r2SCAN meta-GGA gives Hf₁₅SiO₃₂ [P1] a principal component of the electric field gradient at the silicon site of 2.42 ×10²¹ V/m² and a ηQ(Si) of 0.76.
r²SCAN+rVV10 predicts that LaBiS3 [P21/m] (at 300 K) has a lattice contribution to the thermal conductivity along a within one grain of size 100 nm of 1.0 W/(m K), an intragrain lattice thermal conductivity along b for a grain size of 100 nm of 2.1 W/(m K) and an intragrain lattice thermal conductivity along c for a grain size of 100 nm of 1.4 W/(m K).
r²SCAN+rVV10 predicts that RbZnO [Immm] has an elastic constant C44 of 5.3 GPa, an elastic constant C55 of 4.4 GPa and an elastic constant C66 of 5.8 GPa.
r2SCAN meta-GGA gives the (101) surface of Ta2Si [I4/mcm] (ending in Ta over Si) an azimuthally averaged tensile surface stress of 3.0 N/m.
DFT-LDA predicts that a Zr₂NiSi₂(010) slab [C2/m] (3.9 Å film) (remark: doubtful: it includes the strain energy of another functional's geometry) has a surface formation energy of 2.55 J m⁻².
r²SCAN+SOC gives Ca5P3H [P63/mcm] a valence-band spin splitting of 0.00 meV, a valence-band spin-splitting constant of 0.00 eV Å, an energy separation of the spin-split conduction bands of 0.00 meV and a spin-splitting parameter α of the conduction band of 0.00 eV Å.
r²SCAN+rVV10 predicts that CsCl-type TbZn (100) on a tetragonal SmSF (001) substrate has a minimum atom–atom distance between film and substrate of 2.62 Å and an interfacial dipole of -1.54 eV.
PBE0 predicts that a germanium-on-silicon substitution adjacent to a germanium-on-silicon substitution in β-silicon nitride [P6₃/m] has a (-2/0) defect level above the top of the valence band of 5.05 eV.
r²SCAN+rVV10 with HSE06 band edges gives an α-Pt₂Si (100) contact to emplectite BiCuS₂ (001) (remark: this method failed a lab check: a barrier's change between two metals on one substrate) an EF − Ev at the interface of 0.96 eV.
HSE06 hybrid DFT gives a gold-on-silicon substitution in HP3-silicon disulfide (1 in 8) a calculated max. energy gap near EF of 2.435 eV, a calculated energy gap between occupied and unoccupied states of 0.000 eV, a net spin magnetic moment per cell of 1 μB and a maximum local spin moment of 0.118 μB.
r2SCAN meta-GGA gives Fe₁₃Ir₃ [P4/mmm] a density of 10.85 g/cm^3, an E_hull (compound itself excluded from the hull) of -3 meV atom⁻¹, a cohesive energy (E_coh) of 5.26 eV atom⁻¹ and a D(EF) of 0.42 per eV per atom.
r²SCAN+SOC gives Zr2Ti6Si7Ge [Cm] a D(E) averaged from about 0.4 eV below to about 0.4 eV above EF of 0.367 states/eV per atom.
r2SCAN meta-GGA predicts that Tb₂Cu(SO₄)₂(TeO₃)₂ [P1̄] has a Tb RMS displacement per axis at 298 K of 0.078 Å, a Cu RMS displacement per axis at 298 K of 0.085 Å, a Te RMS displacement per axis at 298 K of 0.080 Å, a S RMS displacement per axis at 298 K of 0.081 Å and an O RMS displacement per axis at 298 K of 0.105 Å.
HISS+SOC predicts that NbMoSe₃Te [P3m1] (-1% biaxial strain in the (0001) plane) has a D(E) averaged from about 0.2 eV below to about 0.2 eV above EF of 0.362 states/eV per atom.
HSE06 hybrid DFT gives Na₂TlTiCl₆ [P1] a calculated direct band gap of 2.70 eV and a calculated Eg (with SOC) of 2.65 eV.
PBEsol on HSE06 bands predicts that electrons in ordered Mg₀.₁₂₅Zn₀.₈₇₅Se [F4̄3m] has a multivalley density of states effective mass (300 K) of 0.14 m_0, an effective density of states (300 K) of 0.13 ×10¹⁹ per cm³, a calculated Seebeck coefficient S at 300 K and 1 × 10¹⁸ cm⁻³ of -220 uV/K, a highest model-predicted power factor (PF) at 300 K of 5.0 μW/(cm K²), an optical permittivity ε_opt of 5.90 and a static dielectric constant of 9.0.
r²SCAN+SOC predicts that Hf₈Si [I4/mmm] has a V/N of 20.8 Å3/atom.
HSE06 hybrid DFT gives SnGe₂As₄ [P4̄2m] a calculated Eg of 0.49 eV.
HISS gives Nb₃W₆Ta₂Mo [Immm] (at 4.5 GPa) a D(E) averaged from about 0.4 eV below to about 0.4 eV above EF of 0.524 states/eV per atom.
r2SCAN meta-GGA predicts that MgZr [P4/nmm] has a modulus of rigidity (G) of 29.9 GPa, an E of 76.5 GPa, a Poisson's ratio σ of 0.28, a density of 4.17 g/cm^3, a bulk modulus −V(∂P/∂V) of 57.0 GPa and an AU of 4.6.
r2SCAN meta-GGA gives Rb₂Au₂HfS₄ [C222] a formation enthalpy of -1.12 eV atom⁻¹.
HSE06+SOC gives holes in HfSn(PO₄)₂ [C2/m] a Seebeck coefficient at 300 K and a carrier concentration of 1e+18 cm⁻³ of 626 uV/K, a Seebeck coefficient at 300 K and a carrier concentration of 1e+19 cm⁻³ of 429 uV/K, a Seebeck coefficient at 300 K and a carrier concentration of 1e+20 cm⁻³ of 239 uV/K and a Seebeck coefficient at 300 K and a carrier concentration of 1e+21 cm⁻³ of 92 uV/K.
r²SCAN+SOC predicts that SrAg₂SiSe₄ [I222] (remark: The undoped crystal's own electrons and holes change the coefficient by 10 μV/K or more up to 10¹⁸ per cm³ at 900 K, and the second set's often at heavier doping and lower temperature too. Those values hang on the gap, and on giving electrons and holes the same relaxation time. r2SCAN usually makes a gap too narrow. HSE06 gives these bands a gap of 0.97 eV) has an undoped c-axis Seebeck coefficient at 300 K of -248 uV/K, an undoped c-axis Seebeck coefficient at 600 K of -129 uV/K and an undoped c-axis Seebeck coefficient at 900 K of -92 uV/K.
r²SCAN+rVV10 gives Re₂O₃Cl₇ [P2₁/c] an energy above the ground-state hull of 0.0 meV atom⁻¹, a cohesive energy (E_coh) of 3.94 eV atom⁻¹, a density of 4.19 g/cm^3 and a formation energy with SOC of -1.116 eV atom⁻¹.
r2SCAN meta-GGA gives CaLaAg₂ [P4/mmm] a principal component of the electric field gradient at the calcium site of 0.04 ×10²¹ V/m², a ηQ(Ca) of 0.00, a magnitude of CQ(Ca) of 0.041 MHz, a frequency of the uppermost Ca NQR line of 0.009 MHz, a principal component of the electric field gradient at the lanthanum site of -5.26 ×10²¹ V/m² and a ηQ(La) of 0.00.
HSE06 hybrid DFT gives Na₃CoIn₃O₈ [R3̄m] a maximum absolute local magnetic moment on Co (atomic-sphere integration) of 1.15 μB.
r2SCAN meta-GGA predicts that BaMg₂Zn [Cmcm] has an elastic constant C11 of 44.1 GPa, an elastic constant C12 of 24.8 GPa, an elastic constant C13 of 19.1 GPa, an elastic constant C22 of 34.7 GPa, an elastic constant C23 of 10.2 GPa and an elastic constant C33 of 56.5 GPa.
r²SCAN+rVV10 predicts that K₄CeY₃S₈ [R3̄m] has a mean net atomic charge of K from Bader analysis of 0.80 e, a mean net atomic charge of Ce from Bader analysis of 1.87 e, a mean net atomic charge of Y from Bader analysis of 2.04 e and a mean net atomic charge of S from Bader analysis of -1.40 e.
r²SCAN+rVV10 predicts that Sn8Sb3 [R-3m] has an imaginary part of the dielectric constant due to interband transitions at 3 eV of 4.3 and an imaginary part of the dielectric constant due to interband transitions at 5 eV of 3.8.
DFT (PBEsol) gives AuPbAs [P3m1] (on the lattice of AuSbAs) a lowest optical-branch frequency at the BZ center (negative for an imaginary mode) of 88.19 cm^-1.
HSE06+D3(BJ) gives C₄H₁₆Cl₆N₂Pt [Immm] (-2.4% uniaxial strain along [100]) (remark: doubtful) a harmonic mean of the directional hole effective masses of 5.726 m_0.
DFT (PBEsol) predicts that Ca4GdO(BO3)3 [Cm] has a V/N of 12.3 Å3/atom. In experiments on Ca4GdO(BO3)3 (Cm), the volume is 12.49 Å³/atom (diffraction).